DFT results

We ran DFT (r2SCAN) on hexagonal CeRu3B2 in P6/mmm, #191 (remark: metallic, and in good metals electrons carry most of the heat) and found that its B/G ratio is 2.16, its longitudinal sound velocity vL is 6.30 km s⁻¹, its S-wave velocity VS is 3.37 km s⁻¹, its mean sound velocity vm is 3.76 km s⁻¹, its θ_Debye is 475 K and its minimum phonon thermal conductivity is 1.3 W/mK. As measured, it has a Debye temperature of 251.9 K (calorimetric, T^3 term of low-temperature specific heat).

When orthorhombic YMgTe2 in Amm2, #38 is calculated with hybrid DFT (HSE06), the highest Y on-site moment magnitude within atom-centered spheres is 0.17 μB.

We ran r²SCAN with hybrid band edges on amorphous Hf0.9Si0.1O2 on 4H-SiC (remark: a learned potential made the glass; this method failed a lab check: barrier for electrons) and found that its conduction-band offset (Hf0.9Si0.1O2 minus 4H-SiC) is 1.10 eV.

When orthorhombic Sc5MnIr6 in Immm, #71 is calculated with DFT (r2SCAN), the density of states at the Fermi energy including spin-orbit interaction is 0.24 per eV per atom and the E_coh (SOC) is 6.11 eV per atom.